Calculated properties

CaZn (Cmcm); DFT-r2SCAN; nearest-neighbour spacing d(Zn–Zn): 2.60 Å; minimum calcium–zinc bond distance d_min: 3.13 Å
Na2NiOsO6 (P2_1/c); r2SCAN+U; energy above the convex hull: 8 meV per atom; density ρ: 6.01 g/cm3; formation enthalpy with spin-orbit coupling: -1.438 eV per atom
CoPd5Si3 (Amm2), double counting: fixed, bands: pbesol, kelvin: 600; PBEsol+DMFT at 600 K with a fixed double counting; relative DMFT spectral weight of the magnetic ions at the poorer gap edge (taken as 0 for no gap or a gap set by a wide band): 0.00 %
Ag3NSeO3 (R3c); DFT-r2SCAN; average second-order on-site IFC of Ag atoms: 91 N/m; average second-order on-site IFC of N atoms: 253 N/m; average second-order on-site IFC of Se atoms: 730 N/m; average second-order on-site IFC of O atoms: 214 N/m
ordered Cd0.2Zn0.8Se (I-4m2); r2SCAN + SOC; intrinsic σ/τ along the a axis at 900 K: 0.00051 ×10¹⁸ per Ω m s; relaxation-time-normalized electrical conductivity of the undoped crystal parallel to the c axis at 900 K: 0.00048 ×10¹⁸ per Ω m s
Pnma AlO2H(100) contacted by Pm-3m RuAl(110), coincidence cell 2; r2SCAN+rVV10 with HSE06 band edges (remark: this method failed a lab check: a barrier's change between two metals on one substrate); barrier height Φ_Bn: 3.36 eV; barrier height Φ_Bp: 4.49 eV
RuIn3 (P4_2/mnm), +1.6% uniaxial strain along [110]; DFT-PBEsol; mean atomic volume: 22.2 Å3/atom
Cd2RuF8 (C2/m); r2SCAN shifted to the HSE06 gap; calculated onset energy in excess of the band gap E_g: 0.01 eV; E_onset (direct absorption, α = 10/μm): 5.79 eV; direct absorption coefficient at 589 nm: 0.00 per μm; ideal solar cell efficiency for a 0.5 μm thick absorber with direct absorption only: 1.6 %
ZrSnCl6 (P-31c), Sn-119 Moessbauer spectrometry; r2SCAN+rVV10; Sn Mössbauer isomer shift with respect to CaSnO3 or SnO2: 4.27 mm/s; nuclear quadrupole splitting of Sn: -0.20 mm/s; tin electric field gradient (V_zz): 2.40 ×10²¹ V/m²; asymmetry parameter of the electric field gradient at Sn: 0.00
La2IrGe, thin (100)-oriented layer, about 11 Å thick (on the ordered crystal's own axes), with Sc for the outermost La; DFT-HSE06; E_vac − E_F: 3.33 eV
AgZn2GaSe4 (I-42m), (001) surface; r2SCAN+rVV10; E_surf: 0.60 J/m2
KNbO3 (Amm2); DFT-PBEsol (remark: without LO-TO splitting); highest phonon wavenumber at q = 0 (without LO–TO splitting): 576 cm⁻¹ [observed: highest zone-centre phonon = 602 cm⁻¹ (orthorhombic perovskite, ceramic, 300 K, Raman scattering)]
Tl2FeCl3F (Immm); r2SCAN+U+rVV10; conduction-band effective mass along a: 0.23 m₀; electron effective mass along b: 0.35 m₀; electron effective mass along the c axis: 14 m₀
SrLa2Mn2O7 (I4mm); r2SCAN+U; occupation n_2p per O atom: 5.0; occupied O 2p band centre relative to E_F: -4.36 eV
La4Cu6MnS10 (P-1); r2SCAN + SOC; magnetocrystalline anisotropy coefficient: 0.033 MJ/m³; E_MAE: 0.083 meV per magnetic atom
CaPt2InSn (P2_1/m); DFT-r2SCAN (remark: metallic, and in good metals electrons carry most of the heat); bulk/shear modulus ratio: 8.93; longitudinal sound velocity: 3.40 km/s; S-wave velocity V_S: 1.06 km/s; v_m: 1.21 km/s; Debye temperature (Θ_D): 128 K; minimum lattice thermal conductivity: 0.39 W/mK
CaSc2TiO6 (R-3), on the lattice of CaSc2HfO6; PBEsol+U; calculated energy gap: 3.68 eV
I4/mmm Nd2O2Te(101)/Fd-3m Ge(111); r2SCAN+rVV10 with HSE06 band edges (remark: 4f levels left out); valence-band offset (Nd2O2Te minus Ge): 0.00264 eV; conduction-band offset (Nd2O2Te minus Ge): 1.50 eV
Ti11Ir4Zn9 (Cmmm); DFT-r2SCAN; electronic density of states N(E_F) with SO coupling: 0.45 per eV per atom; atomisation energy per atom including spin-orbit effects: 4.23 eV per atom
FeGaAl (Cm); DFT-r2SCAN; shear modulus of elasticity: 74 GPa; modulus of elasticity in tension: 184 GPa
strontium titanium oxide (SrTiO3) (R-3); DFT-r2SCAN; average Bader volume of Sr: 16.3 Å3; average Bader volume of Ti: 7.2 Å3; average Bader volume of O: 14.2 Å3
Sc4PN2 (Cmcm); DFT-r2SCAN; phosphorus electric field gradient (V_zz): -3.71 ×10²¹ V/m²; nitrogen electric field gradient (V_zz): -1.10 ×10²¹ V/m²; absolute value of eQV_zz/h at the nitrogen nucleus: 0.543 MHz; highest NQR transition frequency for N: 0.441 MHz
K2BeS2 (Ibam); DFT-r2SCAN; potassium electric field gradient (V_zz): -1.44 ×10²¹ V/m²; asymmetry parameter of the electric field gradient at K: 0.19; absolute value of eQV_zz/h at the potassium nucleus: 2.09 MHz; highest NQR transition frequency for K: 1.05 MHz; beryllium electric field gradient (V_zz): -0.064 ×10²¹ V/m²; asymmetry parameter of the electric field gradient at Be: 0.64
AcCoC2 (Amm2); DFT-r2SCAN; nearest-neighbour spacing d(C–C): 1.37 Å; minimum cobalt–carbon bond distance d_min: 2.00 Å; minimum actinium–carbon bond distance d_min: 2.86 Å
ordered Mg0.125Cd0.875O (P3m1); PET-OMat-S (machine-learned potential); mean atomic volume: 16.4 Å3/atom
Sr2Ca6Ni (Fm-3m); DFT-r2SCAN; minimum calcium–nickel bond distance d_min: 2.78 Å; minimum strontium–calcium bond distance d_min: 4.03 Å
Sc6As3SeS2 (C2/m); DFT-r2SCAN; selenium electric field gradient (V_zz): 1.55 ×10²¹ V/m²; asymmetry parameter of the electric field gradient at Se: 0.91; sulfur electric field gradient (V_zz): -0.69 ×10²¹ V/m²; asymmetry parameter of the electric field gradient at S: 0.52; absolute value of eQV_zz/h at the sulfur nucleus: 1.16 MHz; highest NQR transition frequency for S: 0.604 MHz
LaSiTe3 (P2_1/c); DFT-r2SCAN; lattice contribution to the thermal conductivity along a at 300 K (Boltzmann transport, r2SCAN functional): 0.80 W/mK; b-axis κ_l at T = 300 K obtained by solving the BTE with the r²SCAN functional: 0.99 W/mK; lattice thermal conductivity κ_L in the c direction at 300 K from the phonon BTE with the r2SCAN functional: 0.82 W/mK; phonon mean free path at 50% cumulative lattice thermal conductivity at 300 K (BTE, r2SCAN): 20.9 nm; isotropic average of the lattice thermal conductivity tensor at 300 K without isotopic disorder (phonon Boltzmann equation, r2SCAN meta-GGA): 0.85 W/mK; four-phonon scattering fraction for heat-carrying modes at 300 K from the Boltzmann transport equation with r2SCAN: 7.7 %
ZnO, Mg migration by the interstitial mechanism, wurtzite, charge +2; DFT-HSE06 (remark: this method missed its lab check); migration barrier in the (0 0 1) plane: 0.97 eV
C12H12F4O8Zn (P-1), (01-1) surface, ending in half a plane of H over H, from the bulk band edges; DFT-HSE06; VBM depth below vacuum: 6.62 eV
Hg3HfO2F6 (R-3m); r2SCAN+rVV10; minimum hafnium–fluorine bond distance d_min: 2.00 Å; minimum mercury–oxygen bond distance d_min: 2.10 Å
film of Aea2 Si2CN4(100) on Fm-3m SrF2(110); r2SCAN+rVV10; work of separation W_sep: 0.91 J/m2; shortest nearest-neighbour distance across the interface: 1.67 Å; interface dipole: 2.23 eV